Calculated properties

r2SCAN gives the (010) surface plane of Sn4C2O12P2 [P2_1/c, monoclinic] (O (out of CO) termination above Sn, O (out of SnO), O, P, O, Sn (out of SnO), C (out of CO), 4 O, CO, Sn, SnO, O, O, P, P, O, O, SnO, Sn, CO and 4 O, from the bulk band edges) a surface EA of 3.74 eV.
r2SCAN+rVV10 gives CCl3F [Pbca] a Vzz at the C nucleus of 1.10 ×10²¹ V/m², an EFG asymmetry parameter η at the C site of 0.06, a Vzz at the F nucleus of 29.4 ×10²¹ V/m² and an EFG asymmetry parameter η at the F site of 0.01.
vdW-DF-cx gives monoclinic BaCO3 (pressure: 12 GPa) a cell volume per atom of 11.5 Å³/atom. When BaCO3 (Pnma) at ambient pressure is measured, the volume is 15.23 Å³/atom (diffraction).
r2SCAN gives SnCr4CuSe8 [F-43m, cubic] (remark: metallic, and in good metals electrons carry most of the heat) a bulk modulus divided by modulus of rigidity of 2.73, a longitudinal wave velocity of 4.31 km s⁻¹, a S-wave velocity VS of 2.14 km s⁻¹, an average acoustic velocity of 2.40 km s⁻¹, a Debye temp. of 256 K and a minimum phonon thermal conductivity of 0.61 W/(m·K).
r2SCAN gives Y8As4P3S [R-3m, rhombohedral] a B0 of 87 GPa.
r2SCAN predicts that Heusler ScPd2Sn [Fm-3m] (+3% uniaxial strain along [001]) has an electronic density of states near the Fermi level (within about 0.2 eV) of 0.457 states/eV per atom, an avg. Fermi velocity vF of 5.117 10⁵ m/s, an intraband plasma frequency ωp (isotropic average) of 4.472 eV, an unscreened plasma energy in the basal plane of 4.359 eV, a Drude ħω_p (c-axis component) of 4.689 eV and a bulk resistivity × MFP, directional mean of 14.07 10⁻¹⁶ Ω m².
PBEsol+DMFT predicts that AgRuP [F-43m, cubic] has a maximum dynamically screened moment of a d shell in the paramagnetic state of 0.084 μ_B, a maximum short-time (τ = 0) d-shell moment of 1.494 μ_B and a quasiparticle mass enhancement of 1.136.
the study of adsorption in HSE06+D4 (starting from r2SCAN's structures) predicts that the (10-10) surface of V2AlC MAX phase [P63/mmc] has a HSE06-D4 Ead of H of -0.62 eV.
r2SCAN predicts that IrY4Ge8 [Pmm2, orthorhombic] has a closest Ir–Ge contact distance of 2.41 Å, a dNN(Ge–Ge) of 2.54 Å and a closest Y–Ge contact distance of 2.94 Å.
LDA predicts that ZnCdCaSe3 [Imm2, orthorhombic] has a theoretical lowest direct bandgap of 1.201 eV.
r2SCAN with HSE06 band edges gives Lu vacancy in Lu5GaS9 [P-1] (site 2i at 0.25 0.49 0.01, in the growth that favours it most) (remark: further charges may be stable) a defect formation energy E^f for a mid-gap Fermi level of 2.21 eV.
LDA gives AsTe3 [Pmmm] (on the lattice of SbTe3) a lowest Γ-point phonon frequency excluding acoustic modes (imaginary reported as negative) of -40.80 cm^-1.
r2SCAN gives Pd4PtCu [P2/m] a resistivity–mean free path product along the worst axis of 11.1 ×10⁻¹⁶ Ω m² and a degree of spin polarization of the current of -1 %.
HSE06 gives TiTa2Si3C6 [P3m1, trigonal] (+2% (11-20) biaxial strain) a theoretical VBM–CBM gap of 0.00 eV.
HSE06 predicts that Mo2CaO4 [Pnma, orthorhombic] has a theoretical min. direct gap of 2.89 eV.
r2SCAN gives CaHgZn2S4 [I-42m] a κ_lat along the a axis at room temperature from the phonon Boltzmann equation in r2SCAN of 1.88 W/(m·K), a r2SCAN lattice thermal conductivity κL in the b direction at room temperature from the phonon Boltzmann equation of 1.88 W/(m·K), a phonon thermal conductivity along the c axis at room temperature from r2SCAN Boltzmann transport calculations of 1.28 W/(m·K), a phonon mean free path at 50% cumulative lattice thermal conductivity at room temperature (BTE, r2SCAN) of 8.9 nm, a κL (avg., isotopically pure, 300 K, r2SCAN-BTE) of 1.70 W/(m·K) and a relative weight of four-phonon processes in the scattering of heat-conducting phonons at room temperature (r2SCAN Boltzmann transport) of 20.9 %.
r2SCAN predicts that BaScCuTe3 [P21/m] has a theoretical maximum gap around the Fermi energy of 0.370 eV and a theoretical electronic gap between occupied and empty levels of 0.370 eV.
r2SCAN gives Pt8Sc [I4/mmm, tetragonal] a C11 of 375 GPa, a C12 of 158 GPa, a C13 of 205 GPa, a C33 of 329 GPa, a C44 of 110 GPa and a C66 of 65.3 GPa.
r2SCAN gives SnRh2SrP [P4/nmm, tetragonal] a number of 4d electrons per rhodium atom in filled states of 8.5, an occupied Rh 4d band center relative to the Fermi level of -2.76 eV, a number of 5s electrons per tin atom in filled states of 1.4, an occupied Sn 5s band center relative to the Fermi level of -7.95 eV, a number of 5p electrons per tin atom in filled states of 2.8 and an occupied Sn 5p band center relative to the Fermi level of -3.47 eV.
r2SCAN with spin–orbit coupling predicts that positive charge carriers (holes) in AlBiTeO6 [P312, trigonal] has a maximum power factor divided by relaxation time at room temperature of 9.7 ×10¹⁰ W/(m K² s), a maximum power factor divided by relaxation time at 600 K of 34 ×10¹⁰ W/(m K² s) and a maximum power factor divided by relaxation time at 900 K of 59 ×10¹⁰ W/(m K² s).
r2SCAN predicts that LuRbO2 [R-3m, rhombohedral] has an rms thermal displacement of Rb atoms parallel to c at 298 K of 0.098 Å, a root mean square atomic displacement (Rb, ⊥ c, 298 K) of 0.101 Å, an rms thermal displacement of Lu atoms parallel to c at 298 K of 0.072 Å, a root mean square atomic displacement (Lu, ⊥ c, 298 K) of 0.061 Å, an rms thermal displacement of O atoms parallel to c at 298 K of 0.081 Å and a root mean square atomic displacement (O, ⊥ c, 298 K) of 0.076 Å.
MS0 predicts that the (0001) surface plane of AgAu3 [P6_3/mmc, hexagonal] (thickness t = 9.6 Å) has a surface energy σ of 0.84 J/m^2.
r2SCAN predicts that AgV4S8 [C2/m] has a DOS(EF) of 0.15 per eV per atom.
HSE06+D3(BJ) predicts that neutral antisite sulfur on the indium sublattice (S_In) (site 8 of 8) in ordered InTe0.375Se0.375S0.25 [Pm, monoclinic] (32-atom supercell) has a theoretical electronic gap between occupied and empty levels of 0.484 eV, a net spin magnetic moment per cell of 1 μ_B and a largest local spin magnetic moment μ_spin of 0.456 μ_B.
r2SCAN predicts that Ga2ZnRuSc4 [R-3m, rhombohedral] has a plasma frequency of 2.94 eV, a root mean square (RMS) electron velocity on the Fermi surface of 3.65 ×10⁵ m/s, a ρ0 × λ of 22.3 ×10⁻¹⁶ Ω m², a min. plasma freq. of 2.85 eV, an ωp,max of 2.98 eV and a product of resistivity and electron mean free path along the most favourable axis of 21.7 ×10⁻¹⁶ Ω m².
r2SCAN predicts that the (0001) surface of SrHfS2 [P63/mmc] has a surface energy σ of 0.93 J/m^2.
PBE0 gives Mg on Al's site next to interstitial H in theta-Al2O3 [C2/m] a binding energy for Mg_Al^0 + H_i^+ → (Mg_Al-H_i)^+ (positive = bound) of 0.45 eV, a binding energy for Mg_Al^- + H_i^+ → (Mg_Al-H_i)^0 (positive = bound) of 0.85 eV and a binding energy for Mg_Al^- + H_i^- → (Mg_Al-H_i)^2- (positive = bound) of -0.41 eV.
LDA gives Ni4MoV [Pmmn, orthorhombic] an electronic density of states near the Fermi level (within about 0.4 eV) of 0.745 states/eV per atom.
r2SCAN+U gives GaTiF5 [C2/c] (remark: has imaginary modes; without LO-TO splitting) a highest-frequency Γ mode without LO–TO splitting of 628 cm^-1.
r2SCAN+rVV10 with HSE06 band edges gives a copper interstitial (Cu_i) in Au2Se3O10 [Cmc2_1, orthorhombic] (remark: further charges may be stable) a (+/2+) thermodynamic transition level above the valence band edge of 0.96 eV and a (+/2+) thermodynamic transition level below the conduction band edge of 1.71 eV.
r2SCAN gives the (113) surface of Sr4PdBi8 [Pmm2] (remark: on the Pd side of (113), S nearest to Sr, H to Bi) a ΔE‡_diss(H2S*, r²SCAN) of 0.16 eV and a DFT-r2SCAN transition-state energy for bond cleavage in H2S of -0.364 eV.
PBEsol+DMFT at 600 K with a fixed double counting gives Co3NiIr5Pt [Pm] (double counting: fixed, bands: pbesol, kelvin: 600) a DMFT magnetic-ion character of the band-edge states (lesser of the two edge values, 0 if there is no gap or a broad band defines it) of 0.00 %.